DFT results

Crystal & Space group & System & Method & Remark & Volume [Å³ per atom] & experiment \\
\hline
monoclinic BaPdZn$_{11}$ & C2/m & - & r²SCAN & - & 16.7 & - \\
monoclinic Ti$_{6}$Ga$_{2}$BC & C2/m & - & r²SCAN & - & 14.4 & - \\
TiClBr3 & Cc & - & r2SCAN+D3(BJ) & - & 28.7 & - \\
CoNi2AuIn2 & P-4m2 & - & HSE & not the ground state & 16.0 & - \\
tetragonal ordered In$_{0.75}$Ga$_{0.25}$Bi & P$\bar{4}$m2 & - & PET-OMAD-S (machine-learned potential) & - & 36.3 & - \\
FeSO4 & Pnma & - & HSE & - & 12.1 & volume = 11.81 Å³/atom (293 K, diffraction) \\
orthorhombic In$_{4}$NSb$_{3}$ & I222 & - & PET-OMat-S (machine-learned potential) & - & 25.0 & - \\
monoclinic PdPt$_{3}$Sn$_{4}$ & Pm & - & r²SCAN & - & 19.6 & - \\
InGaP2 & R-3m & - & GFN1-xTB (tight binding) & - & 24.7 & - \\
monoclinic FeAuSb$_{4}$ & P2$_{1}$/c & - & MACE-MPA-0 (machine-learned potential) & - & 22.9 & - \\
monoclinic ordered KSnAs$_{0.5}$Sb$_{0.25}$P$_{0.25}$ & Cm & - & GGA-PBEsol & - & 31.4 & - \\
trigonal LiZr$_{3}$Te$_{6}$ & P$\bar{3}$m1 & - & r²SCAN & - & 29.5 & - \\
rhombohedral BeZn$_{3}$Al$_{4}$Sb$_{4}$Te$_{4}$ & R3m & - & r2SCAN+rVV10 & - & 28.0 & - \\
rhombohedral AuGaAl & R$\bar{3}$m & - & r²SCAN & - & 18.3 & - \\
rhombohedral KPrSeS & R3m & - & r2SCAN+rVV10 & - & 29.4 & - \\
hexagonal Sr$_{2}$Zn$_{3}$Al & P$\bar{6}$m2 & under biaxial strain of +2% in the (11$\bar{2}$0) plane & r²SCAN & - & 26.3 & - \\
Ba2TiO4 & P21/c & - & HSE & - & 17.8 & volume = 17.65 Å³/atom (diffraction) \\
orthorhombic ordered ScHf$_{0.5}$Zr$_{0.5}$ & Pmm2 & - & r²SCAN & - & 23.7 & - \\
SrCaSi & F-43m & - & MACE-MPA-0 (machine-learned potential) & - & 32.5 & SrCaSi (Pnma): volume = 30.63 Å³/atom (diffraction) \\
Ba3Ca2Au2 & C2/m & - & r²SCAN & - & 40.2 & - \\
cubic Pb$_{3}$SnO & Pm$\bar{3}$m & - & LDA & - & 24.2 & - \\
Ta2Pb & I4/mmm & - & r²SCAN & - & 19.8 & - \\
monoclinic SrH$_{2}$PbO$_{2}$BrCl & Cm & - & GGA-PBEsol & - & 18.1 & - \\
trigonal NaCaPuBr$_{6}$ & P$\bar{3}$1c & - & r2SCAN+U & - & 34.0 & - \\
monoclinic Cu$_{2}$(OH)$_{3}$Cl (tribasic copper chloride) & C2/m & - & r²SCAN & - & 10.5 & Cu2(OH)3Cl (P21/c): volume = 10.57 Å³/atom (diffraction) \\
Rb2Cu3NpF12 & C2 & - & r2SCAN+U+rVV10 & - & 15.4 & - \\
SrCaSn2O6 & Amm2 & - & HSE & - & 12.7 & - \\
monoclinic Ca$_{4}$MgAu & C2/c & - & r²SCAN & - & 33.5 & - \\
trigonal Y$_{2}$CuAl$_{3}$ & P3m1 & - & GGA-PBEsol & - & 20.0 & - \\
monoclinic AgRuF$_{5}$ & C2/c & - & r²SCAN & - & 15.3 & - \\
orthorhombic ordered SrYCuSe$_{0.5}$S$_{0.5}$Te$_{2}$ & Amm2 & - & MACE-MPA-0 (machine-learned potential) & - & 27.4 & - \\
orthorhombic Sr$_{2}$ZnBiAs & Cmc2$_{1}$ & - & r2SCAN+D4 & - & 30.7 & - \\